ZrVWSi$_{6}$ [Fmm2, No. 42]
functional: optB88-vdW
remark: doubtful: it includes the strain energy of another functional's geometry
E$_{form}$: -0.2 eV per atom

PtRh$_{2}$Zn [Cmmm, No. 65]
functional: HSE12
min. optical phonon freq. at Γ (imag. as negative): 82.31 cm-1

BaMnPoO6 [P312]
functional: r2SCAN
V/N: 15 Å³ per atom

CaZn3(CO3)4 [R32], electrons
functional: HSE06 with spin–orbit coupling
thermopower at 300 K for a doping level of 1e+18 cm⁻³: -556 uV/K
thermopower at 300 K for a doping level of 1e+19 cm⁻³: -359 uV/K
thermopower at 300 K for a doping level of 1e+20 cm⁻³: -173 uV/K
thermopower at 300 K for a doping level of 1e+21 cm⁻³: -53 uV/K

amorphous Hf67Sc33 oxide
functional: r2SCAN+rVV10
remark: a learned potential made the glass
optical relative permittivity ε$_{opt}$: 4.37
ε$_{static}$: 20.8

WFe2P12 [Pbcn]
functional: r2SCAN
G-modulus: 134 GPa
modulus of elasticity: 315 GPa
Poisson ratio: 0.17
theoretical density: 5.13 g/cc
incompressibility K: 160 GPa
A^U: 0.03

La$_{2}$Pd$_{4}$GaSb$_{3}$ [P$\bar{4}$m2, No. 115]
functional: r2SCAN
E$_{form}$: -1.0 eV per atom

KLuGe$_{2}$O$_{6}$ [C2/c, No. 15]
functional: r2SCAN
r2SCAN-calculated gap in the absence of spin-orbit effects: 4.08 eV

TiTaO$_{4}$ [Pc, No. 7]
functional: r2SCAN+U
magnetic ordering (Curie) temperature: 7.3 K
mean-field estimate of the ordering temperature: 18 K
Weiss temperature: 18 K
spin wave (SW) bandwidth W$_{SW}$: 19 meV
spin-wave stiffness coefficient: 9.4 meV Å²
micromagnetic exchange constant: 0.06 pJ/m

FeGa2S4 [I-4]
functional: r2SCAN
antiferromagnetic-to-paramagnetic transition temperature: 1.9 K
mean-field estimate of the ordering temperature: 8.3 K
Weiss temperature: -15 K
spin wave (SW) bandwidth W$_{SW}$: 1.3 meV
measured: FeGa2S4 (P-3m1): Curie-Weiss temperature = -160 K (from the magnetic susceptibility)

HfFe$_{4}$Ge$_{2}$ [P4$_{2}$/mnm, No. 136]
functional: r2SCAN
V/N: 14 Å³ per atom

Rb$_{5}$InPb$_{8}$ [R$\bar{3}$m, No. 166]
functional: HSE06 with spin–orbit coupling
Seebeck coefficient α at 300 K without doping: -223 uV/K
Seebeck coefficient α at 600 K without doping: -75 uV/K

AgGe2AsS6 [C2/c]
functional: r2SCAN
G-modulus: 15.3 GPa
modulus of elasticity: 39.9 GPa
Poisson ratio: 0.30
theoretical density: 3.86 g/cc
incompressibility K: 31.7 GPa
A^U: 2.0

RbTiO(PO4) [Pna21], Ga on Ti's site, site 4a at 0.25 0.76 0.82, in the growth that favours it most
functional: r2SCAN with HSE06 band edges
formation energy in the +1 charge state with the Fermi level at the valence band maximum: 0.54 eV
formation energy in the 0 charge state with the Fermi level at the valence band maximum: 1.45 eV
formation energy in the -1 charge state with the Fermi level at the valence band maximum: 2.75 eV

Ni$_{7}$ZnSb$_{2}$ [I4/mmm, No. 139]
functional: r2SCAN
bulk modulus B: 153 GPa

3R-Lu$_{2}$CCl$_{2}$, negative charge carriers (e⁻)
functional: HSE06 with spin–orbit coupling
thermopower at 600 K for a doping level of 1e+18 cm⁻³: -664 uV/K
thermopower at 600 K for a doping level of 1e+19 cm⁻³: -466 uV/K
thermopower at 600 K for a doping level of 1e+20 cm⁻³: -268 uV/K
thermopower at 600 K for a doping level of 1e+21 cm⁻³: -81 uV/K

Rb$_{2}$PuCl$_{5}$ [Pnma, No. 62]
functional: r2SCAN+rVV10
G-modulus: 12.0 GPa
modulus of elasticity: 30.5 GPa
Poisson ratio: 0.27
theoretical density: 4.24 g/cc
incompressibility K: 21.4 GPa
A^U: 0.63

Bi$_{4}$Cu$_{3}$V$_{2}$O$_{14}$ [P$\bar{1}$, No. 2]
functional: HSE06
calculated min. direct gap: 3.63 eV
calculated fundamental gap including spin–orbit effects: 3.54 eV

Ba$_{2}$MgRuO$_{6}$ [Fm$\bar{3}$m, No. 225]
functional: HSE06
remark: not the ground state; doubtful: the run may have ended in a false, metastable or unconverged electronic or spin state
N(E) within ~0.4 eV of E$_{F}$: 0.296 states/eV per atom
spin polarization near E$_{F}$: 99.64 %

LaCu$_{3}$O$_{4}$ [Pm$\bar{3}$n, No. 223]
functional: r2SCAN
remark: without LO-TO splitting
highest-frequency Γ mode without LO–TO splitting: 562 cm-1

BaCaZnS$_{3}$ [Cmcm, No. 63]
functional: r2SCAN
remark: elastically unstable
C$_{11}$: 99.3 GPa
C$_{12}$: 34.3 GPa
C$_{13}$: 18.8 GPa
C$_{22}$: 76.1 GPa
C$_{23}$: 18.1 GPa
C$_{33}$: 67.4 GPa

La$_{4}$Cu$_{2}$Ag$_{5}$ [P2/m, No. 10]
functional: r2SCAN
bulk modulus B: 59 GPa

C15 HfZn$_{2}$ [Fd$\bar{3}$m, No. 227]
functional: optB88-vdW
V/N: 16 Å³ per atom
measured: volume = 16.34 Å³/atom (diffraction)

Na$_{3}$ScU$_{2}$Te$_{6}$ [C2/m, No. 12]
functional: r2SCAN+rVV10 shifted to the HSE06 gap
calculated absorption onset relative to the band gap: 0.04 eV
lowest photon energy with direct absorption coefficient α$_{dir}$ ≥ 10 μm⁻¹: 1.34 eV
direct-transition absorption coefficient α(589 nm): 5.8 per μm
limiting efficiency of a 0.5-micrometre-thick solar cell based on the direct absorption spectrum: 32.0 %

CaMg$_{6}$NiO$_{8}$ [P4/mmm, No. 123]
functional: r2SCAN+U
K/μ: 1.36
longitudinal elastic wave velocity (v$_{l}$): 9.00 km/s
transverse sound velocity: 5.49 km/s
mean acoustic wave velocity: 6.06 km/s
characteristic Debye temperature Θ: 839 K
amorphous limit of the lattice thermal conductivity: 2.4 W/(m K)

BaMgSi [P4/nmm, No. 129], negative charge carriers (e⁻)
functional: r2SCAN with spin–orbit coupling
remark: The undoped crystal's own electrons and holes change the coefficient by 10 μV/K or more up to 10²⁰ per cm³ at 300 K, up to 10²⁰ at 600 K and up to 10²⁰ at 900 K, and the second set's often at heavier doping and lower temperature too. Those values, of which some even have their sign reversed, hang on the overlap, and on giving electrons and holes the same relaxation time. r2SCAN can close a real gap. HSE06 gives these bands no gap
thermopower at 900 K for a doping level of 1e+18 cm⁻³: 22 uV/K
thermopower at 900 K for a doping level of 1e+19 cm⁻³: 21 uV/K
thermopower at 900 K for a doping level of 1e+20 cm⁻³: 13 uV/K
thermopower at 900 K for a doping level of 1e+21 cm⁻³: -52 uV/K

AuAsO$_{4}$ [C2/c, No. 15], at 600 K
functional: r2SCAN
median group velocity of heat-carrying phonons along the direction of lowest thermal conductivity: 1.3 km/s
median relaxation time τ of the heat carriers in the most thermally resistive direction: 9.8 ps

C$_{20}$H$_{34}$N$_{2}$NiO$_{4}$P$_{2}$S$_{4}$ [P$\bar{1}$, No. 2]
functional: HSE06
calculated band-gap energy: 3.6 eV

In$_{3}$AlSb$_{4}$ [P$\bar{4}$3m, No. 215], (110) slab, InAlSb$_{2}$-terminated, with In$_{2}$Sb$_{2}$ beneath, from the bulk band edges
functional: r2SCAN+rVV10
VBM depth below vacuum: 4.9 eV

Sc$_{2}$V$_{4}$Fe$_{3}$C$_{3}$ [C2/c, No. 15]
functional: r2SCAN
avg. Bader vol. (Sc): 10.2 Å3
avg. Bader vol. (V): 9.8 Å3
avg. Bader vol. (Fe): 17.3 Å3
avg. Bader vol. (C): 11.8 Å3

Cs$_{3}$KCd$_{2}$Pb$_{2}$ [Pm, No. 6]
functional: r2SCAN
energy above the convex hull: 8 meV/atom
energy of cohesion: 1.61 eV per atom
theoretical density: 4.88 g/cc
formation enthalpy with spin-orbit coupling: -0.290 eV per atom

Mg$_{2}$RuIrSn$_{4}$ [Amm2, No. 38]
functional: r2SCAN
R at λ = 450 nm: 46 %
R at λ = 550 nm: 47 %
R at λ = 633 nm: 49 %
R at λ = 650 nm: 50 %